Calculated properties

TaMo7 (P4/mmm) | DFT (PBEsol) | mean atomic volume: 15.6 Å³ per atom
AgZrGe2O7 (C2) | DFT (r2SCAN) | mean atomic volume: 13.3 Å³ per atom
HfTaNb (Cm, No. 8) | DFT (r2SCAN) | mean atomic volume: 19.3 Å³ per atom
Na3PdSc3O8 (R-3m, No. 166) | DFT (r2SCAN) | mean atomic volume: 12.2 Å³ per atom
Ba2In5Ga3 (P-4m2) | DFT (r2SCAN) | mean atomic volume: 27.2 Å³ per atom
MoCu4 (R-3m, No. 166) | BEEF-vdW | mean atomic volume: 13.3 Å³ per atom
Sn2SbSe (R-3m, No. 166) | DFT (r2SCAN) | mean atomic volume: 27.8 Å³ per atom
RbNa3SnO4 (I4_1/a, No. 88) | DFT (r2SCAN) | mean atomic volume: 17.0 Å³ per atom [lab value: volume 17.18 Å³/atom (diffraction)]